Simulation summary

According to r²SCAN, triclinic Cs$_{6}$Sn$_{2}$BiSb$_{5}$ (space group P1) has a density ρ of 4.779 g cm⁻³, a nearest-neighbor distance averaged over all atoms of 3.335 angstrom, a lattice constant a of 8.811 angstrom, a cell parameter along the b axis of 8.811 angstrom, a lattice constant c of 9.842 angstrom and an avg. distance from Sb to its 2 NNs of 2.916 angstrom.
According to r2SCAN+rVV10, Ag(100) on top of Y$_{2}$SiO$_{5}$(10$\bar{1}$) (remark: this method failed a lab check: work of separation) has a work per unit area to separate the interface into two free surfaces of 0.690 J m⁻².
According to r²SCAN, HfMg on an a-Al$_{2}$O$_{3}$ substrate (remark: a learned potential made the glass) has a separated-electrode WF of 3.38 eV and a rigid work of separation of 2.08 J m⁻².
At the r²SCAN level, face-centered cubic Ac shows a heat of formation of 0.0 eV per atom.
According to r²SCAN, cubic Bi$_{12}$O$_{16}$(AsO$_{4}$) (space group I23) has a DOS at the Fermi level of 0.17 per eV per atom.
At the r2SCAN+rVV10 level, amorphous Al$_{0.74}$Si$_{0.18}$Y$_{0.08}$O$_{1.59}$ (remark: a learned potential made the glass; this method failed its lab check; its conductivities tend to be low) shows an Allen–Feldman κ at 100 K of 0.498 W/m·K, an Allen–Feldman κ at 150 K of 0.766 W/m·K, an Allen–Feldman κ at 200 K of 0.969 W/m·K, an Allen–Feldman κ at 250 K of 1.12 W/m·K, an Allen–Feldman κ at 400 K of 1.37 W/m·K and an Allen–Feldman κ at 500 K of 1.45 W/m·K.
According to r2SCAN+rVV10, the neutral point defect V$_{S}$ in rhombohedral CdGaSbS (space group R3m) (under sulfur-rich conditions) has a formation energy of the unrelaxed defect of 3.74 eV and a change in total magnetic moment of 0.0 μ_B.
At the r2SCAN+rVV10 level, amorphous Sn$_{0.43}$In$_{0.33}$Ga$_{0.24}$O$_{1.71}$ (remark: a learned potential made the glass) shows an electronic dielectric constant of 4.24 and a static dielectric constant of 15.5.
According to r²SCAN, hexagonal ScAg$_{2}$In (space group P6$_{3}$/mmc) has a mean interband ε″ (800–2500 nm) of 27.
At the HSE06 level, Li$_{Ga}$–B$_{Ga}$ in wurtzite GaN (remark: the host may rearrange around B_Ga–Li_Ga(+2); the host may rearrange around B_Ga–Li_Ga(+1)) shows a (2+/+) defect level above the top of the valence band of 0.02 eV and a (2+/+) defect level below the bottom of the conduction band of 3.18 eV.
At the PET-OMat-S (machine-learned potential) level, orthorhombic Ga$_{4}$NP$_{2}$Sb (space group Pmm2) shows a heat of formation of -0.1 eV per atom.
According to r²SCAN, tetragonal Hf$_{6}$AgAu (space group P4/mmm) has a net magnetic moment μ of 0.0 μ_B/atom.
At the r2SCAN shifted to the HSE06 gap level, LiDyO2 (space group P21/c) shows a n$_{b}$(589 nm) of 1.84, a principal refractive index at 589 nm (44° from a) of 1.84 and a refractive index at 589 nm at 14° to the c axis of 1.87.
According to r²SCAN, orthorhombic Nb$_{5}$Pd (space group Cmmm) has a second-order elastic constant C$_{11}$ of 256 GPa, a second-order elastic constant C$_{12}$ of 146 GPa, a second-order elastic constant C$_{13}$ of 139 GPa, a second-order elastic constant C$_{22}$ of 284 GPa, a second-order elastic constant C$_{23}$ of 141 GPa and a second-order elastic constant C$_{33}$ of 277 GPa.
According to r2SCAN+rVV10 shifted to the HSE06 gap, triclinic C$_{14}$H$_{22}$CoN$_{4}$O$_{10}$ (space group P$\bar{1}$) has a direct absorption onset at α = 1 μm⁻¹ of 5.11 eV, a calculated onset energy in excess of the band gap E$_{g}$ of 0.69 eV, a direct absorption onset at α = 10 μm⁻¹ of 6.75 eV, an optical absorption coefficient for vertical transitions at a wavelength of 589 nm of 0.00 per μm and an ideal solar cell efficiency for a 0.5 μm thick absorber with direct absorption only of 0.0 %.
According to mBEEF, a two-dimensional crystal of InBiS has a calculated maximum bandgap in the neighbourhood of the Fermi energy of 1.517 eV and a calculated ε(lowest unoccupied) − ε(highest occupied) of 1.517 eV.
At the r2SCAN+rVV10 level, B2 InTe (remark: has imaginary modes) shows a softest phonon mode frequency (negative if unstable) of -112 1/cm and a maximum phonon wavenumber of 87 1/cm.
At the r²SCAN level, rhombohedral Na$_{4}$CrIr$_{3}$S$_{8}$ (space group R$\bar{3}$m) shows a largest spin magnetic moment in an atom-centered sphere of 2.80 μ_B.
At the r2SCAN+rVV10 level, monoclinic Cu$_{2}$CdGeTeSe$_{3}$ (20$\bar{1}$) (space group Cm) (terminated by Te over 2 Cu, from the bulk band edges) shows a VBM depth below vacuum of 5.4 eV.
At the r2SCAN+rVV10 level, tetragonal KICl$_{4}$ (space group I4/mcm) shows a mean atomic volume of 31 Å3/atom. Experimentally, KICl4 (P21/c) has a volume of 32.35 Å³/atom (diffraction).
At the PBEsol level, orthorhombic Ti$_{2}$Cr (space group Cmcm) (under uniaxial strain of -2.4% in the [010] direction) shows a frequency of the lowest Γ-point optical mode (negative values denote imaginary frequencies) of 101.0 1/cm.
At the r2SCAN+U level, CaWF5 (space group C2/c) shows an energy separation to the next valence band of the same spin of 0.24 eV.
At the HSE06 level, K2SnBr6 (space group I4/m) (on the lattice of K2GeBr6) shows a conduction-band effective mass of 0.46 m0.
According to N12, the point defect Ag$_{Nb}$ (site 3 of 3) in tetragonal BaNb$_{7}$O$_{9}$ (space group P4/mmm) (14.3% Ag substitution) has an electronic DOS in a window of about ±0.4 eV centered on the Fermi energy of 0.310 states/eV per atom.
According to vdW-DF3-opt1, hcp Al (space group P6$_{3}$/mmc) (under uniaxial strain of +0.8% in the [0001] direction) has a mean atomic volume of 17 Å3/atom. As measured, unstrained Al (Fm-3m) has a volume of 16.60 Å³/atom (diffraction).
At the r²SCAN level, tetragonal CeIrSi$_{3}$ (space group I4mm) shows an imaginary dielectric function ε$_{2}$ (interband only) at 0.5 eV of 49, an imaginary dielectric function ε$_{2}$ (interband only) at 0.75 eV of 43, an imaginary dielectric function ε$_{2}$ (interband only) at 1 eV of 28, an imaginary dielectric function ε$_{2}$ (interband only) at 1.25 eV of 26, an imaginary dielectric function ε$_{2}$ (interband only) at 1.5 eV of 29 and an imaginary dielectric function ε$_{2}$ (interband only) at 2 eV of 26.
At the LDA level, trigonal ordered Sc$_{0.25}$Ga$_{0.25}$Al$_{0.5}$N (space group P3m1) shows a Debye temperature (elastic) of 660.0 K.
According to r2SCAN+rVV10, monoclinic Ag$_{2}$InSe$_{2}$S (space group Cc) has a mean atoms-in-molecules (AIM) basin volume for Ag of 22.3 Å3, a mean atoms-in-molecules (AIM) basin volume for In of 20.5 Å3, a mean atoms-in-molecules (AIM) basin volume for Se of 31.2 Å3 and a mean atoms-in-molecules (AIM) basin volume for S of 26.4 Å3.
According to r2SCAN with HSE06 band edges, the point defect H$_{i}$ in cubic ordered Cd$_{0.125}$Zn$_{0.875}$Se (space group F$\bar{4}$3m) (under the most favorable growth conditions for the defect) has a defect formation energy ΔH$_{D}$,q (q = +1, E$_{F}$ = E$_{V}$) of 0.81 eV and a defect formation energy ΔH$_{D}$,q (q = -1, E$_{F}$ = E$_{V}$) of 3.90 eV.
According to r2SCAN+rVV10, monoclinic ordered NaSn$_{1.5}$Ge$_{0.5}$As$_{2}$ (space group Cm) has a density ρ of 5.22 g cm⁻³, an E$_{coh}$ of 3.18 eV per atom and an electronic density of states at the Fermi level N(E$_{F}$) of 0.267 per eV per atom.
At the r²SCAN level, rhombohedral LaCoH$_{6}$ (space group R$\bar{3}$m) shows a mean atomic volume of 8 Å3/atom.
According to r²SCAN, tetragonal TiMnRh$_{4}$Zn$_{2}$ (space group P4/mmm) has a mean net atomic charge of Ti from Bader analysis of 1.55 e, a mean net atomic charge of Mn from Bader analysis of 0.85 e, a mean net atomic charge of Rh from Bader analysis of -0.78 e and a mean net atomic charge of Zn from Bader analysis of 0.35 e.